Simulation summary

compound & space group & lab value & theory & result \\
\hline
monoclinic Cs$_{2}$Cu$_{3}$SnF$_{12}$ & P2$_{1}$/c & ordered moment 0.52 μB (monoclinic low-temperature phase, for Cu, 10 K, neutron powder diffraction) & r2SCAN+U & maximum sphere-projected spin moment 0.80 μB; average spin splitting in the highest 1 eV of occupied states 0.012 eV; average spin splitting within 1 eV above the conduction band minimum 0.004 eV; energy by which the best altermagnetic configuration is favored over the best non-altermagnetic one 0.0 meV per magnetic atom \\
monoclinic Na$_{3}$FeO$_{4}$ & P2/c & - & r2SCAN+U & maximum sphere-projected spin moment 2.69 μB \\
trigonal BaSnRuO$_{6}$ & P$\bar{3}$1c & - & r2SCAN & maximum sphere-projected spin moment 0.97 μB \\
MgCoZn & Imma & - & r2SCAN & maximum sphere-projected spin moment 1.53 μB; energy by which the best altermagnetic configuration is favored over the best non-altermagnetic one -267 meV per magnetic atom \\